Computed values

When hexagonal close-packed Zr is calculated with DFT (r2SCAN), the zero point swelling is 0.20 % of volume, the volume at 300 K is 23.64 Å³/atom, the density at 300 K is 6.41 g/cm³, the static bulk modulus is 95 GPa, the bulk modulus at 0 K is 94 GPa and the bulk modulus at 300 K is 93 GPa. Measurements on it find a volume of 23.28 Å³/atom (diffraction), a density of 6.45 g/cm³ (α, hexagonal, 293 K) and a bulk modulus of 91 GPa (hexagonal).
We ran DFT (r2SCAN) on B2 IrAl (Pm-3m) and found that its zero point swelling is 0.41 % of volume, its volume at 300 K is 13.52 Å³/atom, its density at 300 K is 13.46 g/cm³, its static bulk modulus is 250 GPa, its bulk modulus at 0 K is 246 GPa and its bulk modulus at 300 K is 242 GPa. When IrAl (Pm-3m) is measured, the density is 13.709 g/cm³ (X-ray).